Simulation summary

crystal; symmetry; system; theory; remark; result; experiment
barium neodymium chromium oxide (BaNdCr₂O₆); No. 123; -; DFT-PBE; -; "energy above competing phases 56 meV/atom; states at Fermi level 0.34 per eV per atom"; -
barium zinc sulfide (Ba₂ZnS₃); No. 62; -; DFT-HSE06; -; calculated band gap 2.9 eV; band gap = 3.18 eV (powder, optical absorption spectrum)
IrRhCu6; P-6m2; -; DFT-r2SCAN; -; volume 12 Å³ per atom; -
ordered Cs₀.₅Rb₀.₅I; No. 166; -; r²SCAN+rVV10; -; "density 3.74 g/cm³; energy above competing phases 22 meV/atom; cohesive energy 2.86 eV/atom"; -
Co-Pd compound CoPd; No. 166; -; DFT-PBE; -; volume 13 Å³ per atom; -
yttrium platinum selenide (Y₂PtSe₂); No. 164; -; DFT-r2SCAN; without LO-TO splitting; top optical phonon 209 cm⁻¹; -
potassium lithium tantalum oxide (KLi₃Ta₄O₁₂); No. 204; -; r²SCAN+rVV10; -; net moment 0.0 μB per atom; -
alpha-Ti; -; -; DFT-PBEsol; -; volume 17 Å³ per atom; volume = 17.66 Å³/atom (diffraction)
Hg₂BOF₃; No. 8; -; r²SCAN+rVV10; -; "density 7.56 g/cm³; cohesive energy 3.90 eV/atom"; -
beta′-MoO3; P21/c; -; r²SCAN+U; -; calculated least direct gap 2.03 eV; MoO3 (orthorhombic alpha-MoO3, Pnma): smallest direct gap = 3.2 eV (nanostructure, diffuse reflectance spectroscopy)
tin oxide (Sn₃O₄); No. 14; -; DFT-r2SCAN; -; calculated Kane energy of the transition across the least direct gap 0.00 eV; -
3C-SiC; -; +4.5% strain applied along the [111] axis; DFT-PBEsol; -; "longitudinal speed of sound in a polycrystal 11.73 km/s; transverse speed of sound in a polycrystal 7.581 km/s; elastic Debye temperature 1123 K"; "unstrained SiC (3C, F-43m): Debye temperature = 1200 K (300 K); unstrained SiC (cubic, F-43m): longitudinal speed of sound = 11.2 km/s; unstrained SiC (phase not stated): transverse speed of sound = 7.27 km/s"
K2NaP; P63/mmc; -; r²SCAN+rVV10; -; "density 1.84 g/cm³; energy above competing phases -24 meV/atom; cohesive energy 2.05 eV/atom"; -
ordered Ge₀.₇₅Si₀.₂₅O₂; No. 5; +2% strain applied along the [100] axis; DFT-PBE; -; volume 16 Å³ per atom; -
Sb₂O₅; No. 9; -; DFT-PBEsol; -; density 4.59 g/cm³; Sb2O5 (C2/c): density = 6.7 g/cm³
ruthenium niobium oxide (Ru₂NbO₆); No. 136; -; DFT-r2SCAN; -; "density 6.59 g/cm³; energy above competing phases 36 meV/atom; cohesive energy 5.79 eV/atom; states at Fermi level 0.44 per eV per atom"; -
half-Heusler IrTiSb; -; -; DFT-r2SCAN; -; "density 10.40 g/cm³; energy above competing phases -230 meV/atom; cohesive energy 5.72 eV/atom"; -
Si₃P₂; No. 12; -; DFT-r2SCAN; -; energy of formation -0.1 eV per atom; -
barium palladium oxide (BaPdO₂); No. 123; -; DFT-HSE06; -; density 7.25 g/cm³; -
BeNaAsO₄; No. 9; -; DFT-r2SCAN; -; net moment 0.0 μB per atom; -
BeSO₄; No. 82; -; DFT-PBEsol; -; calculated smallest direct gap 7.160 eV; -
PbNiF6; R-3; -; DFT-PBE; -; "density 4.90 g/cm³; energy above competing phases 1 meV/atom; cohesive energy 3.68 eV/atom"; -
Ti-V-Ni compound TiVNi; No. 63; -; DFT-r2SCAN; -; bulk modulus 161 GPa; -
Cr2S3; Pbcn; -; DFT-r2SCAN; -; "largest atomic moment 2.79 μB; magnetisation 0.84 T; lead of parallel spins over the best other order 33.3 meV per magnetic atom"; Cr2S3 (β, R-3): ordered moment = 1.36 μB (for Cr, 4.2 K, Cr II site)